Measurements on NbO (Pm-3m) find a resistivity of 13 μΩ cm (NaCl type, 300 K). NbO (Pm-3m) was studied in DFT (r2SCAN), where its electron-phonon resistivity at 300 K equals 18.4 μΩ cm.

Experiment gives LaNi2P2 (I4/mmm) a resistivity of 152 μΩ cm (polycrystal, 300 K, four-probe ac). LaNi2P2 (I4/mmm) was studied in DFT (r2SCAN), where its electron-phonon resistivity at 300 K equals 41.0 μΩ cm.

Ti₃MoRh₂ intermetallic (P4/mmm, tetragonal) (on the lattice of Ti3MoCu2) was studied in DFT (r2SCAN), where its electron-phonon resistivity at 300 K equals 23.0 μΩ cm.

Ir₂InGa intermetallic (P4/mmm, tetragonal) was studied in DFT (PBEsol), where its electron-phonon resistivity at 300 K equals 6.9 μΩ cm.

Within DFT (r2SCAN), Sr₂Ir intermetallic (Fm3̄m, cubic) is found to have an electron-phonon resistivity at 300 K of 43.0 μΩ cm.

Ta₃Ti₃Ge₂Si (P6̄2m, hexagonal) was studied in DFT (PBEsol) (remark: doubtful), where its electron-phonon resistivity at 300 K equals 116.5 μΩ cm.

C15b Laves phase MgCu₄Sn was studied in PBEsol + SOC, where its electron-phonon resistivity at 300 K equals 9.3 μΩ cm.

Within DFT (r2SCAN), Ti₂MoSn intermetallic (P4/mmm, tetragonal) is found to have an electron-phonon resistivity at 300 K of 33.6 μΩ cm.

WPt intermetallic (P1̄, triclinic) was studied in DFT (r2SCAN), where its electron-phonon resistivity at 300 K equals 13.5 μΩ cm.

In experiments on Ni2Si (orthorhombic, Pnma), the resistivity is 25 μΩ cm (approximate). Within DFT (r2SCAN), the nickel silicide Ni₂Si (P6̄2m, hexagonal) is found to have an electron-phonon resistivity at 300 K of 14.0 μΩ cm.

Ti₂InN MAX phase was studied in DFT (r2SCAN), where its electron-phonon resistivity at 300 K equals 34.0 μΩ cm.

Within DFT (r2SCAN), the lanthanum platinum palladium phosphide La₂PtPdP₂ (P6̄m2, hexagonal) is found to have an electron-phonon resistivity at 300 K of 48.7 μΩ cm.